Within r²SCAN+rVV10, GdAlO3 perovskite (Pnma) is found to have a volume of 10 Å³/atom. In the lab, it shows a volume of 10.38 Å³/atom (295 K, diffraction).

Within r²SCAN+U, monoclinic Cl1 F1 O1 V1 (#9) is found to have a volume of 15 Å³/atom.

orthorhombic Cu1 Lu1 Pb1 Se3 (#63) was studied in hybrid DFT (HSE06), where its volume equals 24 Å³/atom.

Within DFT (r2SCAN), tetragonal Cs1 Fe2 N2 (#139) is found to have a volume of 16 Å³/atom.

Within DFT (r2SCAN), LaAuSb (P63/mmc) is found to have a volume of 27 Å³/atom. When it is measured, the volume is 26.13 Å³/atom (295 K, diffraction).

monoclinic La1 Nb2 O8 Y1 (#5) was studied in DFT (PBEsol), where its volume equals 13 Å³/atom.

Within DFT (PBE), hexagonal Fe1 Sb1 (#194) (remark: not the ground state) is found to have a volume of 18 Å³/atom.

trigonal Al2 Ir1 Li3 (#164) was studied in DFT (r2SCAN), where its volume equals 14 Å³/atom.